DFT results

| Formula | Symmetry | Functional | Mean linear thermal expansion coefficient at 300 K [10⁻⁶/K] | Mean Grüneisen parameter at 300 K | Heat capacity at constant pressure at 300 K [J/(mol K)] | Entropy at 298.15 K [J/(mol K)] | experiment |
|---|---|---|---|---|---|---|---|
| orthorhombic zinc(II) selenide (ZnSe) | Cmc2<sub>1</sub>, #36 | DFT (PBEsol) | 6.816 | 0.758 | 47.52 | 72.94 | ZnSe (F-43m): linear thermal expansion coefficient 7.6 10⁻⁶/K (300 K), standard entropy 16.8 cal/(mol K) (298 K); ZnSe (sphalerite, F-43m): heat capacity 49 J/(mol K); ZnSe (zincblende, F-43m): Grüneisen parameter 0 (low-temperature limit, from thermal expansion) |
| orthorhombic cadmium selenide (CdSe) | Cmc2<sub>1</sub>, #36 | DFT (PBEsol) | 2.699 | 0.299 | 48.16 | 86.78 | CdSe (P63mc): linear thermal expansion coefficient 3.8 10⁻⁶/K (300 K); CdSe (wurtzite, P63mc): heat capacity 49.6 J/(mol K) (298 K); CdSe (α, P63mc): standard entropy 86.76 J/(mol K) (298.15 K, low-temperature calorimetry) |
| HgF2 | Fm-3m | DFT (PBEsol) | 21.57 | 2.470 | 72.45 | 100.23 | - |
| zinc-blende GaSb | F-43m | DFT (PBEsol) | 6.394 | 0.720 | 47.78 | 77.30 | linear thermal expansion coefficient 6.9 10⁻⁶/K (zincblende, 300 K), Grüneisen parameter 0.75 (high-temperature value, thermal expansion), heat capacity 11.6 cal/(mol K) (298 K, calorimetry), standard entropy 75 J/(mol K) (zincblende, 298 K) |
| AlB2-type TiB2 | P6/mmm | DFT (PBEsol) | 4.640 | 1.278 | 43.65 | 26.868 | linear thermal expansion coefficient 8.1 10⁻⁶/K (AlB2 type), heat capacity 44.3 J/(mol K) (298 K), standard entropy 28.49 J/(mol K) (AlB2 type, 298 K) |
| L12 TiRh<sub>3</sub> | - | PET-OMAD-S (machine-learned potential) | 8.414 | 2.072 | 95.20 | 122.08 | - |
| aluminum arsenide (AlAs) | - | DFT (PBE) | 4.785 | 0.618 | 44.48 | 55.48 | linear thermal expansion coefficient 4.28 10⁻⁶/K (300 K, handbook value), Grüneisen parameter 0.66 (high-temperature value, thermal expansion), heat capacity 46.8 J/(mol K) (300 K, listed as cv), standard entropy 60.2 J/(mol K) (cubic, 298 K) |
| gold (Au) | - | DFT (PBEsol) | 14.56 | 3.191 | 25.73 | 48.02 | linear thermal expansion coefficient 14 10⁻⁶/K (fcc, 273 to 373 K), Grüneisen parameter 3.03 (293 K, from expansion), heat capacity 25.6 J/(mol K) (fcc), standard entropy 11.3 cal/(mol K) (single crystal, 298 K) |